Calculated properties

1. half-Heusler AsIrTi, at 2 GPa: r2SCAN meta-GGA (remark: without LO-TO splitting) highest zone-center phonon frequency 262 cm-1
2. CF₂In₂ [P3̄m1]: GGA-PBEsol (remark: without LO-TO splitting) highest zone-center phonon frequency 453 cm-1
3. Fe4B6O13 [Cm]: r2SCAN+U (remark: without LO-TO splitting) highest zone-center phonon frequency 1433 cm-1
4. K₄PbSe₂SnTe₂ [Pm]: GGA-PBEsol (remark: without LO-TO splitting) highest zone-center phonon frequency 214 cm-1
5. FLaO₃Te [P1̄], +1% uniaxial strain along [100], other dimensions held: GGA-PBEsol (remark: without LO-TO splitting) highest zone-center phonon frequency 762 cm-1
6. 2H-CuO₂Sc, +2% uniaxial strain along [0001]: r2SCAN meta-GGA (remark: without LO-TO splitting) highest zone-center phonon frequency 714 cm-1
7. Mg4FeO5 [P-1]: r2SCAN+U (remark: without LO-TO splitting) highest zone-center phonon frequency 597 cm-1
8. BiPSc₂ [P6₃/mmc]: r2SCAN meta-GGA (remark: without LO-TO splitting) highest zone-center phonon frequency 299 cm-1
9. 1T-SnSe2 [P-3m1], +4.5% uniaxial strain along [11-20]: rVV10 (remark: without LO-TO splitting) highest zone-center phonon frequency 210 cm-1
10. BaSi2O2N2 [Pbcn]: r2SCAN meta-GGA (remark: has imaginary modes; without LO-TO splitting) highest zone-center phonon frequency 1092 cm-1
11. SrSnF4 [P4/mmm]: r2SCAN meta-GGA (remark: has imaginary modes; without LO-TO splitting) highest zone-center phonon frequency 340 cm-1
12. P₃PrZn₃ [P6₃/mmc]: r2SCAN meta-GGA (remark: has imaginary modes; without LO-TO splitting) highest zone-center phonon frequency 349 cm-1
13. La₂O₇Sn₂ pyrochlore: HSE06 hybrid DFT (remark: without LO-TO splitting) highest zone-center phonon frequency 699 cm-1
14. AgBaIn₂Zn [I4mm]: SevenNet-l3i5 (machine-learned potential) (remark: without LO-TO splitting) highest zone-center phonon frequency 158 cm-1
15. BiMoO₆Sc [P3̄1c]: r2SCAN meta-GGA (remark: has imaginary modes; without LO-TO splitting) highest zone-center phonon frequency 747 cm-1
16. ScIn4GaN6 [C2/m]: PET-OMAD-S (machine-learned potential) (remark: without LO-TO splitting) highest zone-center phonon frequency 582 cm-1
17. CaMgAsCl [R-3m]: PET-OMAD-S+D3(BJ) (machine-learned potential) (remark: without LO-TO splitting) highest zone-center phonon frequency 295 cm-1
18. C₂CoLa [Cc]: r2SCAN meta-GGA (remark: without LO-TO splitting) highest zone-center phonon frequency 1346 cm-1
19. Hg4SSe3 [P3m1]: r2SCAN meta-GGA (remark: without LO-TO splitting) highest zone-center phonon frequency 244 cm-1
20. C₂CuN₃ [Cmcm]: HSE06+D3 (remark: without LO-TO splitting) highest zone-center phonon frequency 2496 cm-1; vs measured: highest zone-centre phonon = 2294 cm⁻¹ (powder, Raman and infrared spectroscopy)
21. AgAu₃Cu₃ [I4mm]: MACE-MPA-0 (machine-learned potential) (remark: without LO-TO splitting) highest zone-center phonon frequency 195 cm-1
22. O₉V₃Zr [Cc]: r2SCAN+U (remark: without LO-TO splitting) highest zone-center phonon frequency 1018 cm-1
23. Au₂Ta [Immm]: PET-OMat-S (machine-learned potential) (remark: without LO-TO splitting) highest zone-center phonon frequency 149 cm-1
24. InAl2Sn [Fm-3m]: GGA-PBEsol (remark: without LO-TO splitting) highest zone-center phonon frequency 159 cm-1
25. η-O₃U: r2SCAN meta-GGA (remark: without LO-TO splitting) highest zone-center phonon frequency 796 cm-1
26. Au₂CaMg [P4/mmm], +1.2% shear strain between [100] and [001]: GGA-PBEsol (remark: without LO-TO splitting) highest zone-center phonon frequency 247 cm-1
27. Lu₂Ni₃Ru [R3̄m]: PET-OMat-S (machine-learned potential) (remark: without LO-TO splitting) highest zone-center phonon frequency 277 cm-1
28. AlGaIn₂Sb₄ [P4̄m2]: PET-OMAD-S (machine-learned potential) (remark: without LO-TO splitting) highest zone-center phonon frequency 308 cm-1
29. BaPr2CuO5 [P4/mbm]: r2SCAN meta-GGA (remark: without LO-TO splitting) highest zone-center phonon frequency 643 cm-1
30. HfZn₄Zr₃ [Im3̄m]: r2SCAN meta-GGA (remark: without LO-TO splitting) highest zone-center phonon frequency 258 cm-1
31. S₃Se₃Sn₂Zr [P3m1], +1.5% uniaxial strain along [11-20], other dimensions held: r2SCAN+D3(BJ) (remark: without LO-TO splitting) highest zone-center phonon frequency 328 cm-1
32. AgAlHg₂Te₄ [I4̄2m]: GGA-PBEsol (remark: without LO-TO splitting) highest zone-center phonon frequency 293 cm-1